DFT results

Task: estimate the PBEsol+DMFT result for rhombohedral Pd2Co3Ni2 in R3m.
Answer: max. long-lived d moment (PM state) 1.494 μB, largest instantaneous d-shell magnetic moment 1.849 μB and effective mass enhancement 3.936

Q: What does DFT (r2SCAN) give for CaNbSbO6 in Cm?
A: The ρ is 4.678 g/cm^3, the average nearest-neighbor distance ⟨dNN⟩ is 1.939 Å, the a is 10.05 Å, the unit-cell parameter b is 3.850 Å, the length of lattice vector c is 7.235 Å and the lattice parameter β (conventional cell) is 117.2 deg.

Task: estimate the DFT (LDA) result for a sheet of Sn4GeS4Se6 in Cm (1 layer).
Answer: surface ionisation energy 6.3 eV

Task: estimate the DFT (r2SCAN) result for BeCu deposited on germanium(111).
Answer: interfacial energy per unit area (γ_int) 1.17 J/m²

Task: estimate the DFT (r2SCAN) result for cubic CdO2 (absolute temperature 300 K).
Answer: Λ_median of heat-carrying phonons 49 nm, median group velocity of heat-carrying phonons 2.3 km/s and median phonon lifetime (heat-carrying modes) 24 ps

Q: What does DFT (r2SCAN) give for Ca2YPt2 in P4/mbm?
A: The shear modulus G is 28.5 GPa, the modulus of elasticity is 75.4 GPa, the Poisson's ratio ν is 0.32, the ρ is 7.65 g/cm^3, the hydrostatic bulk modulus is 68.1 GPa and the universal elastic anisotropy (AU) is 0.27.

Task: estimate the DFT (PBEsol) result for monoclinic MnCo4Pt in P2/m (under uniaxial strain of +4.5% in the [100] direction) (remark: doubtful).
Answer: E(ε) − E(0) 21.52 meV/atom

Task: estimate the DFT (r2SCAN) result for triclinic Mg4InGa2 in P1.
Answer: mean Bader atomic volume of magnesium 8.0 Å³, mean Bader atomic volume of indium 42.4 Å³ and mean Bader atomic volume of gallium 36.4 Å³

Task: estimate the r2SCAN with spin–orbit coupling result for monoclinic Rb2Ba3Cu2Sb2S10 in C2/m (remark: The undoped crystal's own electrons and holes change the coefficient by 10 μV/K or more up to 10¹⁸ per cm³ at 900 K, and the second set's often at heavier doping and lower temperature too. Those values hang on the gap, and on giving electrons and holes the same relaxation time. r2SCAN usually makes a gap too narrow).
Answer: 900 K thermoelectric power (TEP) without doping -328 uV/K

Task: estimate the r2SCAN with spin–orbit coupling result for tetragonal BiOCl in P4/nmm.
Answer: spin splitting of the valence band 0.00 meV, valence-band spin-splitting strength αv 0.00 eV Å, spin-splitting energy ΔE (CB) 0.00 meV and spin-splitting coefficient αCB 0.00 eV Å

Q: What does DFT (r2SCAN) give for the tetragonal YScIr2 (001) surface in P4/mmm (terminated by a half layer of Y over Ir)?
A: The WF is 2.1 eV.

Task: estimate the r2SCAN+rVV10 with HSE06 band edges result for antisite Cu on the Al sublattice (CuAl) in monoclinic ordered CuAlTe1.5Se0.5 in C2 (remark: further charges may be stable).
Answer: number of unpaired electrons in the -1 charge state 1 and number of unpaired electrons in the -2 charge state 0.00

Q: What does hybrid DFT (HSE06) give for a vacant Hf site (VHf) in triclinic ordered Hf0.25Zr0.75O2 in P1 (remark: further charges may be stable)?
A: The (+/2+) CTL above the VBM is 0.50 eV, the (+/2+) CTL below the CBM is 5.05 eV, the (0/+) CTL above the VBM is 0.96 eV, the (0/+) CTL below the CBM is 4.59 eV, the (-/0) CTL above the VBM is 1.70 eV and the (-/0) CTL below the CBM is 3.86 eV.

Task: estimate the DFT (r2SCAN) result for rhombohedral ordered Al0.6Ga0.4As in R3m.
Answer: softest optical mode frequency at q = 0 (negative if unstable) 47.61 cm⁻¹

Q: What does DFT (r2SCAN) give for tetragonal ThSiSe in I4/mmm?
A: The resistivity × MFP, worst axis is 580 ×10⁻¹⁶ Ω m².

Task: estimate the r2SCAN+rVV10 result for orthorhombic Sr5In2Bi6 in Pbam.
Answer: bismuth 6p band centre (filled states only, Fermi level at zero) -1.78 eV

Q: What does DFT (r2SCAN) give for orthorhombic Y2PdAg in Amm2?
A: The E_form is -0.6 eV per atom.

Q: What does AM05 give for orthorhombic RbCuZrS3 in Cmcm?
A: The a is 3.729 Å, the unit-cell parameter b is 14.816 Å and the length of lattice vector c is 9.701 Å.
Measurements on it find a = 3.76 Å (single crystal, 293 K, single-crystal X-ray diffraction, on the paper's own axes).

Q: What does r2SCAN+rVV10 give for RuBr3 in P63/mcm?
A: The shear modulus G is 10.6 GPa, the modulus of elasticity is 27.2 GPa, the Poisson's ratio ν is 0.28, the ρ is 5.43 g/cm^3, the hydrostatic bulk modulus is 18.2 GPa and the universal elastic anisotropy (AU) is 2.4.
Measurements on RuBr3 (P63/mcm) find a density of 5.3 g/cm³ (hexagonal). Measurements on RuBr3 (alpha, rhombohedral honeycomb layered, R-3) find a bulk modulus of 19.8 GPa (300 K, high-pressure synchrotron powder XRD).

Task: estimate the DFT (r2SCAN) result for hexagonal MoIr in P-6m2.
Answer: softest optical mode frequency at q = 0 (negative if unstable) 158.9 cm⁻¹, basal-plane resistivity due to electron-phonon scattering at 300 K 10.48 micro-ohm cm, phonon-limited resistivity along the c axis at 300 K 11.17 micro-ohm cm, λ 0.524 and electron MFP at 300 K 6.263 nm

Q: What does DFT (r2SCAN) give for tetragonal Sc4Pd5Al in P4/mmm?
A: The reflectivity at 450 nm is 28 %, the reflectivity at 550 nm is 44 %, the reflectivity at 633 nm is 56 % and the reflectivity at 650 nm is 59 %.

Q: What does DFT (r2SCAN) give for the V(2p) photoemission peak of beta-Cu2V2O7 (reference: vanadium, in space group 229)?
A: The core-electron binding energy (CEBE) measured from the VB top is 514.52 eV, the core-level shift is 2.42 eV, the initial-state contribution to the binding energy shift is 0.93 eV and the screening contribution to ΔEB is 1.49 eV.

Task: estimate the r2SCAN+U result for monoclinic Na2FeRhO4 in P2/m.
Answer: antiferromagnetic-to-paramagnetic transition temperature 15 K, magnetic transition temperature (MFA) 49 K, Weiss temperature 40 K, bandwidth of spin-wave excitations 13 meV, highest magnon speed 0.39 km/s and lowest magnon velocity 0.23 km/s

Q: What does DFT (r2SCAN) give for Ba3Gd2O7 in I4/mmm (remark: the magnetic order is undecided)?
A: The net magnetization is 1.0 μB per atom.